B6As5Sb (Cm), +1% biaxial strain in the (001) plane | GGA-PBEsol | volume 14.5 Å³ per atom
trigonal Zn6SSeTe4 (P3m1, No. 156) | GGA-PBEsol | volume 25.6 Å³ per atom
hexagonal Ni3Sb (P6_3/mmc, No. 194) | MACE-MPA-0 (machine-learned potential) | volume 12.9 Å³ per atom [expt.: Ni3Sb (Pmmn): volume 13.02 Å³/atom (diffraction)]
tetragonal CsHF (I4/mmm, No. 139) | r2SCAN+rVV10 | volume 22.1 Å³ per atom
tetragonal Ag(BF4)F (P4/n, No. 85) | r2SCAN meta-GGA | volume 12.6 Å³ per atom [expt.: volume 12.86 Å³/atom (diffraction)]
normal spinel Mg2TiO4 | GGA-PBEsol | volume 10.5 Å³ per atom
tetragonal Cd2AgAu5 (I4/mmm, No. 139) | r2SCAN meta-GGA | volume 18.0 Å³ per atom
triclinic C10H12FeN6O2PdS4 (P-1, No. 2) | r2SCAN+rVV10 | volume 12.2 Å³ per atom
Ga2BiSbO8 (Immm) | HSE06 hybrid DFT | volume 11.2 Å³ per atom
monoclinic Ba3PtPd4Au4 (C2/m, No. 12), SL with (m, n) = (1, 1) | PET-OMat-S (machine-learned potential) | volume 22.2 Å³ per atom
cubic NiGe2 (Fm-3m, No. 225) | r2SCAN meta-GGA | volume 15.3 Å³ per atom
rhombohedral Sr4N2BrI (R-3m, No. 166) | HISS | volume 25.4 Å³ per atom
Li3LuAs2 (P-3m1) | vdW-DF2 | volume 18.1 Å³ per atom
rhombohedral Fe2Co2Ni (R3m, No. 160), -1.2% isotropic strain within the (0001) plane | SevenNet-l3i5 (machine-learned potential) | volume 11.0 Å³ per atom
monoclinic Pb4Cd2Se3Te3 (Cm, No. 8), pressure: 4.5 GPa | HSE06 hybrid DFT | volume 27.5 Å³ per atom
MgCuZn3 (R3m) | r2SCAN meta-GGA | volume 14.6 Å³ per atom
MgZnS2 (I-42d), +3% uniaxial strain along [110] | vdW-DF-cx | volume 21.8 Å³ per atom
hexagonal Sc3Y2GaN6 (P-6m2, No. 187) | GGA-PBEsol | volume 14.2 Å³ per atom
trigonal Pb6IrO (P-31m, No. 162) | GGA-PBEsol | volume 25.8 Å³ per atom
rhombohedral Cs2RbSnF6 (R-3m, No. 166) | r2SCAN meta-GGA | volume 23.5 Å³ per atom
orthorhombic MgTi5Rh6 (Immm, No. 71) | r2SCAN meta-GGA | volume 14.7 Å³ per atom
monoclinic RbCoZrS3 (P2_1/m, No. 11) | r2SCAN meta-GGA | volume 23.5 Å³ per atom
rhombohedral SrSi (R-3m, No. 166) | MACE-MPA-0 (machine-learned potential) | volume 30.8 Å³ per atom [expt.: SrSi (Cmcm): volume 27.64 Å³/atom (diffraction)]
orthorhombic CaPb5 (Cmmm, No. 65) | r2SCAN meta-GGA | volume 30.4 Å³ per atom